LiSc2MgHg4 (R-3m) by r2SCAN -> ρλ product along the least favorable axis 15.3 ×10⁻¹⁶ Ω m²
VZnAgS2O2 (C2) by PBEsol+DMFT -> largest screened d-shell local moment in the paramagnetic phase 0.000 μB, largest instantaneous d-shell magnetic moment 1.584 μB
InBi3Se6 (R3m) by vdW-DF-cx -> calculated VBM–CBM gap 0.37 eV [experiment: Bi1.5In0.5Se3 (alloy, R-3m): band gap = 0.6 eV (film, optical)]
cubic BAs by HSE06+D3 -> cell volume per atom 13.2 Å^3/atom [experiment: volume = 13.63 Å³/atom (diffraction)]